Computed values

r2SCAN run on intermetallic MnCu5Al6 [No. 71] finished: Js = 0.16 T, degree of spin polarisation at the Fermi energy = -20 %
r2SCAN run on intermetallic SrIrAl11 [No. 12] finished: elastic constant C46 = -9.3 GPa
HSE12 run on Ni3CuN [Pm-3m] finished: min. optical phonon freq. at Γ (imag. as negative) = 46.24 cm⁻¹
r2SCAN+rVV10 run on platinum vanadium sulfide PtV2S6 [No. 12] finished: N(EF) with SOC = 0.18 per eV per atom, E_coh (SOC) = 4.51 eV atom⁻¹
r2SCAN+rVV10 run on Rb2ZrTe3 [C2/c] finished: absolute value of the nuclear quadrupole coupling constant of zirconium = 10.7 MHz, highest-frequency Zr NQR line = 3.15 MHz
r2SCAN run on rubidium lithium thallium chloride Rb2LiTlCl6 [No. 225] finished: min. optical phonon freq. at Γ (imag. as negative) = -35.96 cm⁻¹, direction-averaged optical dielectric constant = 3.078, isotropically averaged refractive index n(λ → ∞) = 1.754, refractive index difference ne − no = 0.000
r2SCAN run on intermetallic LaAu2Al5 [No. 71] finished: elastic constant C44 = 47.0 GPa, elastic constant C55 = 51.2 GPa, elastic constant C66 = 59.3 GPa
r2SCAN run on Ca4SiN4 [No. 14] finished: atomic volume = 15 Å^3/atom; vs experiment: volume = 15.05 Å³/atom (293 K, diffraction)
r2SCAN run on intermetallic Mn2Pd7Cu2 [No. 44] finished: maximum spin moment within an atomic sphere = 4.03 μB, mean spin-splitting energy over the uppermost 1 eV of the occupied bands = 0.027 eV, mean spin-splitting energy over the first 1 eV of the unoccupied bands = 0.051 eV, energy of the most stable non-altermagnetic spin configuration with respect to the most stable altermagnetic one = 2.1 meV per magnetic atom
HSE06 run on NiGeF4 [Pmn21] finished: largest magnitude of the magnetisation integrated over one Ni-centred atomic sphere = 1.72 μB
r2SCAN+rVV10 run on barium palladium silver antimonide BaPdAgSb2 [No. 129] finished: average partial charge on barium by Bader partitioning = 1.30 e, average partial charge on palladium by Bader partitioning = -0.53 e, average partial charge on silver by Bader partitioning = -0.31 e, average partial charge on antimony by Bader partitioning = -0.23 e
r2SCAN run on SmCr2B6 [Immm] (remark: metallic, and in good metals electrons carry most of the heat) finished: B/G = 1.09, compressional wave velocity = 8.51 km/s, shear sound velocity = 5.47 km/s, mean sound velocity vm = 6.01 km/s, ΘD = 848 K, minimum lattice thermal conductivity = 2.4 W/mK